C₁₆H₁₄Br₂N₂O₂ (P2₁/c) was studied in r2SCAN+rVV10, where its 2p-projected electron count per C site in the occupied bands equals 2.7, its centre of gravity of the occupied C 2p states with respect to the top of the valence band equals -4.96 eV, its 1s-projected electron count per H site in the occupied bands equals 0.7, its centre of gravity of the occupied H 1s states with respect to the top of the valence band equals -5.92 eV, its 2p-projected electron count per O site in the occupied bands equals 4.7 and its centre of gravity of the occupied O 2p states with respect to the top of the valence band equals -3.34 eV. Within r2SCAN+rVV10, W₂NaSbO₈ (P1) is found to have a bulk modulus B_0 of 46 GPa. La5Al4 (C2/m) was studied in r²SCAN, where its spectral reflectance R(λ) at 450 nm equals 60 %, its spectral reflectance R(λ) at 550 nm equals 60 %, its spectral reflectance R(λ) at 633 nm equals 60 % and its spectral reflectance R(λ) at 650 nm equals 60 %. Interstitial O in Ba5Ta4O15 (P-3m1) was studied in DD-RSH-CAM (remark: further charges may be stable), where its charge-state transition level (0/2-) referenced to the VBM equals 4.36 eV and its charge-state transition level (0/2-) under the CBM equals 1.27 eV. cinnabar cadmium(II) telluride (+3.6% shear strain between [11-20] and [0001]) was studied in r²SCAN, where its computed band-gap energy equals 0.59 eV. In the lab, unstrained CdTe (zinc blende, F-43m) shows a band gap of 1.5 eV (300 K, photoreflectance). Nb3V3O8 (P2/m) (double counting: following, bands: r2scan, kelvin: 600, wavelength: 633) was studied in r2SCAN+DMFT at 600 K with no U on the anions, where its paramagnetic-phase gap from DMFT optics equals 1.2 eV, its DMFT reflectance at 633 nm equals 34 %, its optical absorption coefficient α at λ = 633 nm (DMFT) equals 23.0 per μm, its photon energy at α = 5 × 10⁴ cm⁻¹ for an insulator in DMFT equals 1.4 eV and its α_sol (200 nm insulator film, DMFT) equals 70 %. GaAs/In0.375Al0.625P on GaAs(001) was studied in HSE06 + SOC, where its conduction band offset E_c(In₀.₃₇₅Al₀.₆₂₅P) − E_c(GaAs) equals 0.039 eV, its valence band offset E_v(GaAs) − E_v(In₀.₃₇₅Al₀.₆₂₅P) equals 0.798 eV, its computed energy gap of GaAs equals 1.304 eV and its computed energy gap of In₀.₃₇₅Al₀.₆₂₅P equals 2.141 eV. Ga₂PtY₂ (C2/m) was studied in r²SCAN, where its interband contribution to ε_2 at 3 eV equals 9.4 and its interband contribution to ε_2 at 5 eV equals 9.0. Within r²SCAN, LaRh3Bi2 (P21/m) is found to have a nearest-neighbour La–Rh distance of 2.63 Å, a nearest-neighbour Rh–Bi distance of 2.74 Å and a d_NN(Rh–Rh) of 2.75 Å. Mg2Mn2S3Te (R3m) was studied in MACE-MPA-0+D3(BJ) (machine-learned potential), where its lowest zone-center optical phonon frequency (negative if imaginary) equals 25.85 cm-1. CdZn4Se5 (R3m) (-2.25% biaxial strain in the (0001) plane, other dimensions held) was studied in vdW-DF2, where its strain energy E_s equals 10.24 meV atom⁻¹ and its direction-averaged in-plane stress σ_ip (positive for tension) equals -2.720 GPa. HgNa₂RbF₈ (P1̄) was studied in r²SCAN, where its density of states effective mass for electrons equals 37 m_e, its conduction band effective density of states N_c at 300 K equals 5.7e+21 cm^-3, its energy separation to the next conduction band of the same spin equals 0.00 eV, its valence band DOS mass equals 40 m_e, its effective DOS N_v (T = 300 K) equals 6.5e+21 cm^-3 and its separation of the two highest valence bands in the VBM spin channel equals 0.00 eV. Within r²SCAN, Hf₂NpNa₃N₆ (C2/m) is found to have an E_hull of 29 meV atom⁻¹, a crystal binding energy relative to isolated atoms of 5.30 eV atom⁻¹, a density ρ of 7.86 g/cm^3 and a heat of formation with spin-orbit effects included of -1.244 eV atom⁻¹. Bi₂NiLa (P4/nmm) was studied in r2SCAN+rVV10, where its unsigned quadrupole coupling constant (QCC) of Ni equals 3.12 MHz and its highest Ni NQR frequency equals 1.56 MHz. Within r²SCAN, dittmarite-type KMgPO₄·H₂O is found to have a wavenumber of the most intense infrared band of 3575 cm-1, an intensity of the strongest IR band of 976 km/mol, a sum of infrared (IR) band intensities of 6182 km/mol and a highest infrared-active longitudinal optical mode frequency of 3601 cm-1. The (011) surface of Y4PdAu3 (Pmm2) (ending in Au over Y) was studied in r²SCAN, where its E_vac − E_F equals 3.26 eV.